DFT results

CaMnO₃ [Pnma]; DFT (r2SCAN); maximum on-site magnetic moment 2.41 μ_B; saturation magnetization 0.00 T; lowest energy among non-FM spin configurations, referenced to FM -42 meV per magnetic atom [measured: ordered moment = 2.6 μB (for Mn)]